Ba2AuAs in Fm-3m was studied in r2SCAN+rVV10 shifted to the HSE06 gap, where its n(0) equals 3.93, its high-frequency dielectric constant equals 15.4, its refractive index at a wavelength of 589 nm equals 3.14, its direct absorption edge (α = 1 μm⁻¹) equals 1.23 eV, its theoretical energy difference ΔE (absorption onset minus band gap) equals 0.31 eV and its direct absorption edge (α = 10 μm⁻¹) equals 1.29 eV.

Within r2SCAN shifted to the HSE06 gap, Ra2AcBiO6 in R-3 is found to have a n(0) of 2.04, a high-frequency dielectric constant of 4.16, a refractive index at a wavelength of 589 nm of 2.10, a long-wavelength birefringence of 0.019, an optical birefringence at 589 nm of 0.021 and a constringence of 23.

C14H15Br2NO in P-1 was studied in r2SCAN+rVV10 shifted to the HSE06 gap, where its n(0) equals 1.76, its high-frequency dielectric constant equals 3.10, its refractive index at a wavelength of 589 nm equals 1.80, its long-wavelength birefringence equals 0.233, its optical birefringence at 589 nm equals 0.261 and its constringence equals 31.

avogadrite (KBF4) in Pnma was studied in r2SCAN shifted to the HSE06 gap, where its n(0) equals 1.35, its high-frequency dielectric constant equals 1.83, its refractive index at a wavelength of 589 nm equals 1.36, its long-wavelength birefringence equals 0.003, its optical birefringence at 589 nm equals 0.003 and its constringence equals 160. In the lab, it shows a refractive index of 1.3 (avogadrite, at 589 nm) and a size of the birefringence of 0.001.

NaLa(SeO3)2 in P21/c was studied in r2SCAN shifted to the HSE06 gap, where its n(0) equals 1.86, its high-frequency dielectric constant equals 3.48, its refractive index at a wavelength of 589 nm equals 1.90, its long-wavelength birefringence equals 0.046, its optical birefringence at 589 nm equals 0.048 and its constringence equals 37.

C9H10O4 in P21 was studied in r2SCAN+rVV10 shifted to the HSE06 gap, where its n(0) equals 1.68, its high-frequency dielectric constant equals 2.83, its refractive index at a wavelength of 589 nm equals 1.72, its long-wavelength birefringence equals 0.127, its optical birefringence at 589 nm equals 0.144 and its constringence equals 28.

Within r2SCAN shifted to the HSE06 gap, Ca2EuV2O8 in R-3m is found to have a n(0) of 2.31, a high-frequency dielectric constant of 5.35, a refractive index at a wavelength of 589 nm of 1.02, a long-wavelength birefringence of 0.229, an optical birefringence at 589 nm of 0.948 and a direct absorption edge (α = 1 μm⁻¹) of 1.36 eV.

Within r2SCAN shifted to the HSE06 gap, RbZnRhF6 in Imma is found to have a n(0) of 1.58, a high-frequency dielectric constant of 2.50, a refractive index at a wavelength of 589 nm of 1.60, a long-wavelength birefringence of 0.047, an optical birefringence at 589 nm of 0.067 and a constringence of 30.

Within r2SCAN+U shifted to the HSE06 gap, Ba4Ag2Mn2O2(AsO3)(AsO4)3 in P1 is found to have a n(0) of 1.90, a high-frequency dielectric constant of 3.62, a refractive index at a wavelength of 589 nm of 1.95, a long-wavelength birefringence of 0.065, an optical birefringence at 589 nm of 0.090 and a direct absorption edge (α = 1 μm⁻¹) of 2.79 eV.

Within r2SCAN+rVV10 shifted to the HSE06 gap, alpha-lithium ditellurite is found to have a n(0) of 1.98, a high-frequency dielectric constant of 3.93, a refractive index at a wavelength of 589 nm of 2.04, a long-wavelength birefringence of 0.179, an optical birefringence at 589 nm of 0.205 and a constringence of 26.

Within r2SCAN shifted to the HSE06 gap, Np(PO4)Cl in C2/m is found to have a n(0) of 1.89, a high-frequency dielectric constant of 3.55, a refractive index at a wavelength of 589 nm of 1.93, a long-wavelength birefringence of 0.161, an optical birefringence at 589 nm of 0.185 and a constringence of 26.

Within r2SCAN+rVV10 shifted to the HSE06 gap, Rb2Sc2UTe6 in C2/m is found to have a n(0) of 2.56, a high-frequency dielectric constant of 6.53, a refractive index at a wavelength of 589 nm of 3.04, a long-wavelength birefringence of 0.329 and a direct absorption edge (α = 1 μm⁻¹) of 1.71 eV.

CmOCl in P4/nmm was studied in r2SCAN shifted to the HSE06 gap, where its n(0) equals 2.03, its high-frequency dielectric constant equals 4.13, its refractive index at a wavelength of 589 nm equals 2.06, its long-wavelength birefringence equals 0.035, its optical birefringence at 589 nm equals 0.037 and its constringence equals 46.

Within r2SCAN+U shifted to the HSE06 gap, BaHo2NiO5 in Immm is found to have a n(0) of 2.02, a high-frequency dielectric constant of 4.07, a refractive index at a wavelength of 589 nm of 2.06, a long-wavelength birefringence of 0.032, an optical birefringence at 589 nm of 0.036 and a constringence of 37.

Within r2SCAN+rVV10 shifted to the HSE06 gap, K3Mn2PaSe6 in C2/m is found to have a n(0) of 2.37, a high-frequency dielectric constant of 5.63, a refractive index at a wavelength of 589 nm of 2.59, a long-wavelength birefringence of 0.221, an optical birefringence at 589 nm of 0.369 and a direct absorption edge (α = 1 μm⁻¹) of 2.57 eV.

Within r2SCAN shifted to the HSE06 gap, Hf2ZrNi4Bi2Sb2 in I-42m is found to have a n(0) of 4.23, a high-frequency dielectric constant of 17.9, a refractive index at a wavelength of 589 nm of 5.26, a long-wavelength birefringence of 0.113, an optical birefringence at 589 nm of 0.015 and a direct absorption edge (α = 1 μm⁻¹) of 1.25 eV.

Within r2SCAN+rVV10 shifted to the HSE06 gap, C38H30S2 in P-1 is found to have a n(0) of 2.21, a high-frequency dielectric constant of 4.86, a refractive index at a wavelength of 589 nm of 1.27, a long-wavelength birefringence of 1.055, an optical birefringence at 589 nm of 2.094 and a direct absorption edge (α = 1 μm⁻¹) of 1.56 eV.

FrRu(SO4)2 in C2/m was studied in r2SCAN shifted to the HSE06 gap, where its n(0) equals 1.75, its high-frequency dielectric constant equals 3.06, its refractive index at a wavelength of 589 nm equals 1.79, its long-wavelength birefringence equals 0.113, its optical birefringence at 589 nm equals 0.161 and its direct absorption edge (α = 1 μm⁻¹) equals 2.81 eV.

KCaAsI6 in P312 was studied in r2SCAN+rVV10 shifted to the HSE06 gap, where its n(0) equals 2.24, its high-frequency dielectric constant equals 5.00, its refractive index at a wavelength of 589 nm equals 2.44, its long-wavelength birefringence equals 0.028, its optical birefringence at 589 nm equals 0.048 and its constringence equals 7.3.

Within r2SCAN+rVV10 shifted to the HSE06 gap, CuUI6 in C2 is found to have a n(0) of 2.47, a high-frequency dielectric constant of 6.12, a refractive index at a wavelength of 589 nm of 2.53, a long-wavelength birefringence of 0.329, an optical birefringence at 589 nm of 0.393 and a direct absorption edge (α = 1 μm⁻¹) of 1.38 eV.

KNaTl2I4 in P2/m was studied in r2SCAN+rVV10 shifted to the HSE06 gap, where its n(0) equals 2.07, its high-frequency dielectric constant equals 4.27, its refractive index at a wavelength of 589 nm equals 2.16, its long-wavelength birefringence equals 0.030, its optical birefringence at 589 nm equals 0.037 and its constringence equals 15.

Within r2SCAN shifted to the HSE06 gap, Cd2UOsO8 in Cmmm is found to have a n(0) of 2.43, a high-frequency dielectric constant of 5.90, a refractive index at a wavelength of 589 nm of 2.50, a long-wavelength birefringence of 0.473, an optical birefringence at 589 nm of 0.667 and a direct absorption edge (α = 1 μm⁻¹) of 1.65 eV.

Within r2SCAN+rVV10 shifted to the HSE06 gap, C10H15CaNO9P2 in P-1 is found to have a n(0) of 1.66, a high-frequency dielectric constant of 2.75, a refractive index at a wavelength of 589 nm of 1.69, a long-wavelength birefringence of 0.189, an optical birefringence at 589 nm of 0.217 and a constringence of 33.

C12H16BrFN2Pd in P-1 was studied in r2SCAN+rVV10 shifted to the HSE06 gap, where its n(0) equals 1.76, its high-frequency dielectric constant equals 3.10, its refractive index at a wavelength of 589 nm equals 1.80, its long-wavelength birefringence equals 0.280, its optical birefringence at 589 nm equals 0.319 and its constringence equals 26.

Within r2SCAN+rVV10 shifted to the HSE06 gap, C4H16As2N2O8 in P21/c is found to have a n(0) of 1.61, a high-frequency dielectric constant of 2.61, a refractive index at a wavelength of 589 nm of 1.63, a long-wavelength birefringence of 0.005, an optical birefringence at 589 nm of 0.005 and a constringence of 66.

Within r2SCAN+rVV10 shifted to the HSE06 gap, Cs2LiRhI6 in P-3m1 is found to have a n(0) of 2.19, a high-frequency dielectric constant of 4.78, a refractive index at a wavelength of 589 nm of 2.46, a long-wavelength birefringence of 0.064, an optical birefringence at 589 nm of 0.184 and a direct absorption edge (α = 1 μm⁻¹) of 2.33 eV.

Within r2SCAN+U shifted to the HSE06 gap, Mn3V2Si3O12 in P-1 is found to have a n(0) of 1.85, a high-frequency dielectric constant of 3.43, a refractive index at a wavelength of 589 nm of 1.88, a constringence of 34, a direct absorption edge (α = 1 μm⁻¹) of 3.18 eV and a theoretical energy difference ΔE (absorption onset minus band gap) of 0.19 eV.

copper diphosphide (CuP2) in P21/c was studied in r2SCAN shifted to the HSE06 gap, where its n(0) equals 3.61, its high-frequency dielectric constant equals 13.1, its refractive index at a wavelength of 589 nm equals 4.45, its long-wavelength birefringence equals 0.124, its optical birefringence at 589 nm equals 0.344 and its direct absorption edge (α = 1 μm⁻¹) equals 1.91 eV. When CuP2 (monoclinic, P21/c) is measured, the electronic permittivity is 10.5 (film, 300 K, spectroscopic ellipsometry).

K2UBr4Cl2 in C2/m was studied in r2SCAN+U shifted to the HSE06 gap, where its n(0) equals 1.73, its high-frequency dielectric constant equals 2.98, its refractive index at a wavelength of 589 nm equals 1.76, its long-wavelength birefringence equals 0.035, its optical birefringence at 589 nm equals 0.041 and its constringence equals 28.

Within r2SCAN shifted to the HSE06 gap, RhSi3P3 in P1 is found to have a n(0) of 4.01, a high-frequency dielectric constant of 16.1, a refractive index at a wavelength of 589 nm of 5.38, a long-wavelength birefringence of 0.437, an optical birefringence at 589 nm of 1.326 and a direct absorption edge (α = 1 μm⁻¹) of 1.60 eV.

YScBr3 in C2/m was studied in r2SCAN+rVV10 shifted to the HSE06 gap, where its n(0) equals 2.73, its high-frequency dielectric constant equals 7.45, its refractive index at a wavelength of 589 nm equals 1.90, its long-wavelength birefringence equals 0.167, its optical birefringence at 589 nm equals 0.167 and its direct absorption edge (α = 1 μm⁻¹) equals 1.25 eV.

Within r2SCAN+U shifted to the HSE06 gap, NaV3O6 in P-1 is found to have a n(0) of 2.53, a high-frequency dielectric constant of 6.39, a refractive index at a wavelength of 589 nm of 2.58, a long-wavelength birefringence of 0.420, an optical birefringence at 589 nm of 0.304 and a direct absorption edge (α = 1 μm⁻¹) of 1.72 eV.